Calculated properties

6H-SiC (#186) (+2.4% biaxial strain in the (11-20) plane) was studied in HSE06@PBE, where its calculated smallest direct gap equals 4.023 eV. Experimentally, unstrained SiC (cubic, F-43m) has a smallest direct gap of 6.0 eV (300 K).
ordered Al0.5Ga0.5N (#115) was studied in HSE06@PBE, where its calculated smallest direct gap equals 4.056 eV.
A sheet of InS (two layers, parallel, S over S) was studied in HSE06@PBE, where its calculated smallest direct gap equals 2.341 eV.
ZrO2 (#137) (+3% uniaxial strain along [110]) was studied in HSE06@PBE, where its calculated smallest direct gap equals 5.916 eV. Experimentally, ZrO2 (tetragonal, P42/nmc) has a smallest direct gap of 5.87 eV (film, nanostructure, 5 nm layers in Al2O3 nanolaminate, Al2O3 absorption subtracted, optical transmission and reflection).
wurtzite AlN (#186) was studied in HSE06+D3(BJ), where its calculated smallest direct gap equals 5.541 eV. As measured, AlN (P63mc) has a band gap of 6.2 eV (wurtzite, 300 K, direct).
ordered Sc0.5Ga0.5N (#156) was studied in r2SCAN+SOC, where its calculated smallest direct gap equals 2.747 eV.
Within GGA-PBE, ordered In0.5Al0.5N (#160) is found to have a calculated smallest direct gap of 0.868 eV. Experiment gives In0.5Al0.5N (alloy, wurtzite, P63mc) an optical gap of 2.56 eV (film, sputtered on sapphire, degenerate n-type 10^20-10^21 cm-3, Burstein-Moss shifted).
Ga2AlP3(010) surface (#44) (11.7 Å film) was studied in GGA-PBE, where its calculated smallest direct gap equals 1.776 eV.
Within HSE06@PBE, wurtzite BN is found to have a calculated smallest direct gap of 9.943 eV. In experiments on BN (hexagonal (h-BN), P63/mmc), the smallest direct gap is 6.45 eV (film, doped, 300 K, photocurrent excitation spectroscopy).
diamond cubic Si was studied in r2SCAN meta-GGA, where its calculated smallest direct gap equals 2.756 eV. Measurements on it find a smallest direct gap of 3.5 eV (298 K, at zone centre).
ScInO3 (#155) (+3% biaxial strain in the (0001) plane) was studied in GGA-PBEsol, where its calculated smallest direct gap equals 2.574 eV.
ZrTiS4 (P-4m2) was studied in HSE06+D3(BJ), where its calculated smallest direct gap equals 1.158 eV.
Within mBJ, Sc2GaN3 (#139) (-4.5% uniaxial strain along [001]) is found to have a calculated smallest direct gap of 1.494 eV.
Within WC, K2SbNbO6 (#123) (-1.6% biaxial strain in the (001) plane) is found to have a calculated smallest direct gap of 1.322 eV.
KLaS2 (R-3m) was studied in HSE06@PBE, where its calculated smallest direct gap equals 3.843 eV.
Within GGA-PBEsol, LuCuS2 (#156) (on the lattice of ScCuS2) is found to have a calculated smallest direct gap of 1.945 eV.